tetragonal VTe4 (#125)
functional: r²SCAN+rVV10
bulk modulus: 37 GPa

rhombohedral MnIr2Ga4 (#166)
functional: r2SCAN
bulk modulus: 164 GPa

LiCd2Al5Te10 (I-4)
functional: r²SCAN+rVV10
bulk modulus: 32 GPa

monoclinic Bi2AsS2 (#12)
functional: r²SCAN+rVV10
bulk modulus: 38 GPa

tetragonal MgTiGa2 (#123)
functional: MACE-MPA-0 (machine-learned potential)
bulk modulus: 87 GPa

tetragonal Zr2Sc2Co3Ga (#99), 2 + 2 superlattice
functional: MACE-MPA-0 (machine-learned potential)
bulk modulus: 110 GPa

tetragonal MoPd8 (#139)
functional: PET-OMat-S (machine-learned potential)
bulk modulus: 181 GPa

YbFe4Sb12 skutterudite
functional: r2SCAN
bulk modulus: 74 GPa

BiInO3 (Pna21)
functional: r2SCAN
bulk modulus: 105 GPa

tetragonal Cs2ZnCdAs2 (#115)
functional: PET-OMat-S (machine-learned potential)
bulk modulus: 13 GPa

triclinic BiTiNbO6 (#1)
functional: r²SCAN+rVV10
bulk modulus: 122 GPa

rhombohedral Ta2Mo5 (#166)
functional: r2SCAN
bulk modulus: 255 GPa

Zn6S2Te3Se (Cm)
functional: PET-MAD-S 1.6 (machine-learned potential)
bulk modulus: 56 GPa

rhombohedral TlNdTe2 (#166)
functional: r²SCAN+rVV10
bulk modulus: 34 GPa

tetragonal Sr2Ag4ZnAl3 (#115)
functional: r2SCAN
bulk modulus: 62 GPa

Ta4Mo3 (I4/mmm)
functional: EAM (force field)
bulk modulus: 213 GPa

tetragonal TiNi6Al (#123)
functional: r2SCAN
bulk modulus: 209 GPa

trigonal BaPtSbO6 (#149)
functional: r2SCAN
bulk modulus: 97 GPa

CaIrO3 (Cmcm)
functional: r²SCAN+rVV10
bulk modulus: 186 GPa
lab value: bulk modulus 180.2 GPa (powder, in situ x-ray diffraction under pressure)

tetragonal Sc2ZrGa9 (#123)
functional: r2SCAN
bulk modulus: 90 GPa

MnFeOsIr (P21/m)
functional: r2SCAN
bulk modulus: 223 GPa

tetragonal CuZn2GaTe4 (#82)
functional: r2SCAN
bulk modulus: 52 GPa

C16H14IN3O2 (P1)
functional: r²SCAN+rVV10
bulk modulus: 13 GPa

triclinic Li2Ag5F12 (#2)
functional: r2SCAN
bulk modulus: 44 GPa